First-principles data

* ThMo2B6 (Immm): r²SCAN heat of formation -0.56 eV/atom
* rutile germanium dioxide (P42/mnm), initial structure: rutile: rigid-ion Morse (force field) cell volume per atom 9.4 Å3/atom; vs experimental value: volume 9.26 Å³/atom (diffraction)
* Na2HgO2 (I4/mmm): r²SCAN calculated bandgap 2.06 eV
* thortveitite-type In2Ge2O7 (C2/m): HSE06@PBE calculated bandgap 3.76 eV; vs experimental value: band gap 4.43 eV
* Mg6Ir7Al16 (Fm-3m): r²SCAN theoretical density 6.93 g/cm^3, E_compound − E_competing phases -32 meV/atom, atomization energy per atom 4.75 eV/atom, Fermi-level density of states 0.40 per eV per atom
* Mn8Zn5Al3 (I4/mmm): r²SCAN net magnetic moment μ 1.78 μ_B/atom
* RaSrTh2O6 (R3): r²SCAN theoretical density 7.95 g/cm^3, E_compound − E_competing phases 57 meV/atom, atomization energy per atom 6.80 eV/atom
* bismuth sulfobromide (BiSBr) (P3m1): r2SCAN+D4 cell volume per atom 30.2 Å3/atom; vs experimental value: BiSBr (Pnma): volume 26.00 Å³/atom (diffraction)
* sphalerite zinc telluride, (001) plane strained biaxially by +3%, remaining dimensions unchanged: HSE06 calculated bandgap 1.91 eV; vs experimental value: unstrained ZnTe (F-43m): band gap 2.39 eV (2 K)
* Co3NiAl4 (Im-3m): GGA-PBEsol density of states N(E) averaged over approximately EF ± 0.4 eV 0.532 states/eV per atom, spin polarization around the Fermi energy 12.37 %, largest single-site spin moment (m_max) 0.232 μB, ΔE_mix vs. Pm-3m NiAl and Pm-3m CoAl 14.91 meV/atom
* sphalerite zinc selenide, +2% (001) biaxial strain: PBEsol on HSE06 bands + spin-orbit coupling one-third of the trace of the electron mobility tensor at 300 K 763.8 cm²/(V s), electron mobility μn (avg. in strained plane, T = 300 K) 764.4 cm²/(V s), μe,⊥(300 K) along the strain-plane normal 762.5 cm²/(V s), Tr(μh)/3 at T = 300 K 98.71 cm²/(V s), average hole mobility in the strained plane at 300 K 81.35 cm²/(V s), 300 K hole mobility in the direction normal to the strained plane 133.4 cm²/(V s); vs experimental value: unstrained ZnSe (F-43m): electron mobility 0.054 m²/(V s) (300 K, Hall mobility, highest value), hole mobility 28 cm²/(V s) (298 K)
* LiMgRh3Zn (P-6): GGA-PBE cell volume per atom 14.2 Å3/atom
* TiNbNi6 (P63/mmc): r²SCAN theoretical density 8.71 g/cm^3, E_compound − E_competing phases 47 meV/atom, atomization energy per atom 5.21 eV/atom, Fermi-level density of states 0.43 per eV per atom
* grossular garnet Ca3Al2Si3O12: HSE06+D3 heat of formation -3.27 eV/atom; vs experimental value: formation enthalpy -6622 kJ/mol (grossular, 298 K)
* sodium telluride (Na2Te) (Fm-3m), ε_[111] = +2.4%, uniaxial: GGA-PBE static dielectric constant ε0 8.2
* LiNi3Ge (R3m): PET-OMat thermal pressure coefficient at 300 K from a machine-learning potential 6.50 MPa/K
* SnP4F2 (Pm): r²SCAN cell volume per atom 19.9 Å3/atom
* Ca2Pt2Cd (Immm): r2SCAN+rVV10 heat of formation -0.86 eV/atom
* WSSe (R3m), nanosheet, thickness of 3 layers: LDA cleavage energy 0.25 J/m^2
* Zr2CO2 (R-3m): HSE06 calculated direct band gap 2.71 eV
* sodium chromium disulfide (NaCrS2) (P63mc): GGA-PBE calculated direct band gap 1.32 eV
* Ti2Pt2GeSi (P-4m2), +2.25% shear strain between [001] and [110]: GGA-PBEsol frequency of the lowest Γ-point optical mode (negative values denote imaginary frequencies) 112.7 cm-1, Tr(κL)/3 at 300 K 24.85 W m-1 K-1, basal-plane (⊥ c) lattice thermal conductivity at T = 300 K 25.28 W m-1 K-1, lattice thermal conductivity parallel to c (300 K) 23.98 W m-1 K-1, mean phonon thermal conductivity κph at 300 K, excluding phonon-isotope scattering 25.59 W m-1 K-1
* Cs2NaCuCl6 (Fm-3m): r2SCAN+rVV10 theoretical density 3.55 g/cm^3, E_compound − E_competing phases 12 meV/atom, atomization energy per atom 3.13 eV/atom
* PbSn4SiO4(PO4)2 (P21): r2SCAN+rVV10 cell volume per atom 14.9 Å3/atom
* LiNiAlSi (F-43m): r²SCAN theoretical density 4.28 g/cm^3, E_compound − E_competing phases 107 meV/atom, atomization energy per atom 3.99 eV/atom, Fermi-level density of states 0.19 per eV per atom
* Cd2HgS2Se (P3m1): GLLB-SC hole effective mass mh* harmonically averaged over directions 0.278 m_e
* Na5Li2P5O16 (Cc): r2SCAN+rVV10 heat of formation -2.44 eV/atom
* LaIn2I5 (P21/m): r2SCAN+rVV10, averaged at 300 K average effective mass of holes 0.52 m_e
* Rb2LiWBr6 (P-6m2): r²SCAN cell volume per atom 31.0 Å3/atom
* LiScF4 (I41/a): HSE06 calculated direct band gap 8.88 eV
* fcc nickel: revPBE net magnetic moment μ 0.65 μ_B/atom; vs experimental value: saturation moment per atom 0.606 μB (at absolute zero)
* potassium (K) (Im-3m): GGA-PBEsol density of states N(E) averaged over approximately EF ± 0.2 eV 0.735 states/eV per atom, mean Fermi speed 8.368 10⁵ m/s, directionally averaged bare plasma frequency 4.224 eV, directionally averaged resistivity–mean free path product 21.82 10⁻¹⁶ Ω m²; vs experimental value: plasma energy 3.84 eV (300 K, extrapolated from infrared, Drude fit from infrared)